crystal; symmetry; case; functional; remark; result; lab value
trigonal HgRhPuO6; P-31c; -; DFT (r2SCAN); -; "E above hull 121 meV/atom; cohesive energy (E_coh) 4.39 eV/atom; ρ_calc 8.90 g/cm^3; formation enthalpy with spin-orbit coupling -1.546 eV/atom"; -
orthorhombic Ba5Ru2O10; C2221; -; r²SCAN and HSE06; signs depend on the cell's orientation; "e14 -0.10 C/m²; e25 0.00 C/m²; e36 -0.08 C/m²"; -
tetragonal hafnium orthosilicate; I41/amd; Y_Hf–P_Si; PBE0; -; "charge-state transition level (+/0) referenced to the VBM 0.39 eV; charge-state transition level (0/2−) referenced to the VBM 6.37 eV"; -
MgAl2O4 spinel; Fd-3m; interstitial H; hybrid DFT (HSE06); -; "charge-state transition level (+/−) referenced to the VBM 5.09 eV; charge-state transition level (+/−) under the CBM 2.09 eV"; -
monoclinic Na3ScSb2Se6; C2/m; -; r²SCAN+rVV10; -; "calculated minimum vertical gap between the valence and conduction bands 1.73 eV; calculated band gap including spin-orbit coupling 1.39 eV"; -
LaSn; Cmcm; -; DFT (r2SCAN); -; DOS at the Fermi level 0.72 per eV per atom; -
zinc-blende SiGe; F-43m; Ga on Si's site next to Ga on Si's site, an ordered alloy; DFT (r2SCAN); -; binding energy for Ga_Si[−] + Ga_Si[−] → (Ga_Si–Ga_Si)[2−] (> 0 is attractive) -0.30 eV; -
orthorhombic Ta3Pd2Pt2; Cmmm; -; DFT (r2SCAN); -; "V_zz(Pd) -5.24 ×10²¹ V/m²; (V_xx − V_yy)/V_zz at the Pd site 0.03; unsigned quadrupole coupling constant (QCC) of Pd 83.6 MHz; Pd NQR frequency ν_NQR (highest line) 25.1 MHz"; -
tetragonal YBiOSe2; P4/nmm; -; r²SCAN+rVV10; -; "V_zz(O) 0.155 ×10²¹ V/m²; (V_xx − V_yy)/V_zz at the O site 0.00; unsigned quadrupole coupling constant (QCC) of O 0.096 MHz; O NQR frequency ν_NQR (highest line) 0.029 MHz"; -
smithsonite (ZnCO3); R-3c; at 300 K; DFT (r2SCAN); -; "lattice thermal conductivity 5.3 W m⁻¹ K⁻¹; κ_lat without phonon-isotope scattering 5.3 W m⁻¹ K⁻¹; lattice thermal conductivity at a crystallite size of 100 nm 4.1 W m⁻¹ K⁻¹; thermal diffusivity α (lattice only) 1.9 mm²/s; heat capacity at constant volume (C_v) 2.77 MJ/(m³ K); heat-capacity-weighted anharmonic phonon linewidth as a percentage of frequency 2.3"; thermal conductivity 3.47 W/(m K) (polycrystal, 308 K, Birch-type apparatus on machined disks)
C13H13NOSe; P-1; -; r²SCAN+rVV10; -; "electron effective mass at 5° from [1−10] 15 mₑ; electron effective mass at 31° from [110] 19 mₑ; electron effective mass at 17° from the c axis 31 mₑ"; -
amorphous Zn63In26Sn11 oxide; -; -; r²SCAN+rVV10; a learned potential made the glass; density d 6.20 g/cm^3; -
TaMn2 Laves phase(10-10) surface; -; terminated by half a plane of Mn over 2 Mn and 2 Ta; DFT (r2SCAN); -; mean of the two principal surface stresses (tension positive) 2.2 N/m; -
orthorhombic Ba3Pd3In(0 0 1) surface; Cmcm; terminated by half a plane of BaPd over Ba; DFT (r2SCAN); -; surface energy per unit area 0.61 J m-2; -
tetragonal Y2BiO(1 1 0) surface; P4/nmm; -; DFT (r2SCAN); -; work function φ 2.69 eV; -
film of Zn3Ta on a-ZrO2; -; -; r²SCAN with HSE06 band edges; "a learned potential made the glass; doubtful"; E_F − E_v at the interface 3.99 eV; -